DFT results

## GeVAsO₆ [#149]
r2SCAN results
volume: 11.0 Å³/atom

## C12H21BrO3 [P-1]
r²SCAN+rVV10 results
volume: 8.4 Å³/atom

## Ni₄PtZr [#216], at 7.5 gigapascals
LDA results
volume: 11.9 Å³/atom

## PuCu₂Br₆ [#14]
r²SCAN+rVV10 results
volume: 28.1 Å³/atom

## GaRuMnTa [#216]
PBEsol results
volume: 13.7 Å³/atom

## AlK₆O₃ [#2]
r2SCAN results
volume: 36.2 Å³/atom

## Ni₃Na₂F₈ [#12]
r²SCAN+U results
volume: 12.6 Å³/atom

## IrNbTi₂ [#40]
PBEsol results
volume: 15.7 Å³/atom

## Ru₂Lu₃Ge₃ [#63]
r2SCAN results
volume: 18.9 Å³/atom

## Fe₄HfSi₂ [#58]
r2SCAN results
volume: 13.0 Å³/atom

## Mg2Cd2TeS3 [Cm]
r²SCAN0 results
volume: 26.0 Å³/atom

## Ni₂Cs₃Cl₈ [#5]
r²SCAN+U+rVV10 results
volume: 31.1 Å³/atom

## Li3YBi2Se6 [C2/m]
r2SCAN results
volume: 24.0 Å³/atom

## NiPdBa₂Sb₂ [#187], -1.2% isotropic strain within the (0001) plane
r2SCAN results
volume: 28.9 Å³/atom

## Ce₃Na₃GeS₈ [#166]
r²SCAN+rVV10 results
volume: 24.3 Å³/atom

## GaSe [Fm-3m]
HSE06 results
volume: 20.6 Å³/atom
observed: GaSe (P63/mmc): volume = 24.13 Å³/atom (diffraction)

## MgNb3Ru4 [I4/mmm]
r2SCAN results
volume: 15.4 Å³/atom

## HfZr4In [Cmmm]
r2SCAN results
volume: 22.6 Å³/atom

## MgHN [Ama2]
PET-OMat-S (machine-learned potential) results
volume: 9.8 Å³/atom
observed: MgHN (P6/m): volume = 11.87 Å³/atom (300 K, diffraction)

## Zn23Be8SnTe32 [P-42m]
HSEsol results
volume: 26.8 Å³/atom

## Al₁₁Hf₄Si [#47]
r2SCAN results
volume: 16.6 Å³/atom

## Mo₄La₅O₁₆ [#1]
r²SCAN+U results
volume: 13.3 Å³/atom

## Li2TeIBr5 [Cm], -1% uniaxial strain along [100]
PBEsol+D3(BJ) results
volume: 26.2 Å³/atom

## Ga₇Cu [#225]
HSE12 results
volume: 17.1 Å³/atom